Computed values

With r2SCAN, we obtain for Tl2AlF5 in Cmcm a formation energy per atom of -2.92 eV atom⁻¹.
Calculations on LiCu3Ti2O6 in C2/m with r2SCAN yield a formation energy per atom of -2.16 eV atom⁻¹.
Calculations on β-anhydrous magnesium sulfate with r2SCAN yield a formation energy per atom of -2.12 eV atom⁻¹. When MgSO4 (Pnma) is measured, the formation enthalpy is -1290 kJ/mol, or -2.22 eV/atom (powder, 298.15 K, HCl solution calorimetry by Ko and Daut).
Calculations on C15 HoRh2 with r2SCAN+D4 yield a formation energy per atom of -0.80 eV atom⁻¹.
Calculations on BaCdLa2S5 in I4/mcm, tetragonal with PET-OMat-S (machine-learned potential) yield a formation energy per atom of -1.79 eV atom⁻¹.
With r2SCAN, we obtain for MgO3Zn2 in Imm2, orthorhombic a formation energy per atom of -2.04 eV atom⁻¹.
With r2SCAN, we obtain for CaIn4MgNi2 in Amm2, orthorhombic a formation energy per atom of -0.31 eV atom⁻¹.
Calculations on BRe2Ta in Cmcm, orthorhombic with r2SCAN yield a formation energy per atom of -0.47 eV atom⁻¹.
With r2SCAN, we obtain for IrO3Sr in C2/c, monoclinic a formation energy per atom of -1.77 eV atom⁻¹.
Calculations on Al7Cu5Zr in Imm2, orthorhombic with r2SCAN yield a formation energy per atom of -0.35 eV atom⁻¹.
Calculations on NaLiB2C2 in P-3m1 (1 + 1 superlattice) with PBEsol yield a formation energy per atom of -0.21 eV atom⁻¹.
Calculations on ordered MgSn0.5Ge0.5P2 in I-4, tetragonal with LDA (remark: doubtful: it includes the strain energy of another functional's geometry) yield a formation energy per atom of -0.30 eV atom⁻¹.